First-principles data

MgCoAl4O8 in F-43m | HSE06 | directionally averaged hole effective mass (harmonic mean) 3.239 m0 | shear modulus (VRH average) 104.5 GPa | E_VRH 268.4 GPa | elastic stiffness coefficient c11 290.5 GPa | elastic stiffness coefficient c12 165.7 GPa | elastic stiffness coefficient c44 147.7 GPa
Ba4SiGeTe8 in Pm | PBEsol | directionally averaged hole effective mass (harmonic mean) 0.256 m0 | highest zone-center phonon frequency of the computed cell 353.4 cm⁻¹ | enthalpy of mixing ΔH_mix from the P21/m end members Ba2SiTe4 and Ba2GeTe4 0.672 meV per atom
BaCdSe2O6 in R-3 | rev-vdW-DF2 | directionally averaged hole effective mass (harmonic mean) 2.898 m0
cadmium diarsenide in Pna2_1 | HSE06 (remark: doubtful) | directionally averaged hole effective mass (harmonic mean) 0.594 m0 [observed: CdAs2 (I4122): hole mass = 0.346 m_e (in the basal plane, cyclotron resonance)]
ordered Ga0.25Al0.75As0.5Sb0.5 in Pm | MS2 | directionally averaged hole effective mass (harmonic mean) 0.317 m0
As1 Ca1 In1 O1 in P6_3mc | r2SCAN+D3(BJ)-ATM | directionally averaged hole effective mass (harmonic mean) 0.250 m0
ordered Mg0.25Cd0.25Zn0.5Se in I-42m | r²SCAN | directionally averaged hole effective mass (harmonic mean) 0.351 m0 | highest zone-center phonon frequency of the computed cell 303.8 cm⁻¹